Reported measurements

According to lab measurements, SiPb2Se4 (P21/c, 28 atoms per cell, diffraction) has a conventional cell volume of 783.2 Å³.